Computed values

[PBEsol+DMFT at 600 K, paramagnetic] NiLaO3 (space group Pnma, orthorhombic), double counting: following, kelvin: 600: paramagnetic DMFT band gap = 0.0 eV, ratio of the DMFT effective mass to the band mass = 2.8, Sommerfeld coefficient γ per formula unit from DMFT = 11.3 mJ/(mol K²), maximum persistent local magnetic moment along one axis in the paramagnetic state (DMFT) = 0.6 Bohr magnetons, maximum instantaneous local moment along a single axis (DMFT) = 1.38 Bohr magnetons [experimental value: NiLaO3 (R-3c): Sommerfeld coefficient 11.7 mJ/(mol K²) (on a single crystal); NiLaO3 (phase not stated): band gap 0 eV (metallic, no gap)]
[PBEsol+DMFT at 600 K with a fixed double counting, paramagnetic] Ni2KSe2 (space group I4/mmm, tetragonal), double counting: fixed, kelvin: 600: paramagnetic DMFT band gap = 0.0 eV, ratio of the DMFT effective mass to the band mass = 1.8, Sommerfeld coefficient γ per formula unit from DMFT = 26.3 mJ/(mol K²), maximum persistent local magnetic moment along one axis in the paramagnetic state (DMFT) = 0.3 Bohr magnetons, maximum instantaneous local moment along a single axis (DMFT) = 1.07 Bohr magnetons [experimental value: Ni2KSe2 (I4/mmm): band gap 0 eV (metallic, no gap), Sommerfeld coefficient 44 mJ/(mol K²) (with a mass enhanced only at low temperatures, from 2 to 10 K, by heat capacity, on a powder)]